- normal spinel magnesium aluminium oxide, -4.5% equibiaxial strain in (001): TPSS hole mass (harmonic mean over directions) 1.846 m_e, energy relative to the unstrained cell 34.07 meV/atom, mean in-plane stress, positive in tension -13.08 GPa
- AgPt (P4/mmm): vdW-DF-cx (remark: doubtful: the cell and its end members may not have kept one structure) energy of mixing from Pt and Ag in the Fm-3m structure 60.96 meV/atom
- CuCdMnSe6 (copper cadmium manganese selenide) (Pc, no. 7): DFT-r2SCAN calculated least direct gap 0.39 eV
- ScInN2 (scandium indium nitride) (P4/mmm, no. 123): DFT (LDA) (remark: doubtful) electron effective mass 0.23 electron masses
- neodymium orthoniobate (C2/c, no. 15): DFT-HSE06 (remark: 4f levels left out) calculated least direct gap 5.35 eV
- fluorite-type AuGa2, -1.5% [001] uniaxial strain: DFT-PBEsol calculated band gap 0.0 eV; vs lab value: unstrained AuGa2 (CaF2 type, Fm-3m): band gap = 0 eV (a metal, no gap)
- rubidium germanium trichloride (P21/m, no. 11): r2SCAN+rVV10 calculated band gap 4.0 eV; vs lab value: optical gap = 3.9 eV (powder, UV-visible absorption edge)
- Ta6NiGe (Pm-3), no spin: DFT-r2SCAN density 15.14 g/cm³, cohesive energy 7.12 eV/atom, states at Fermi level 1.50 per eV per atom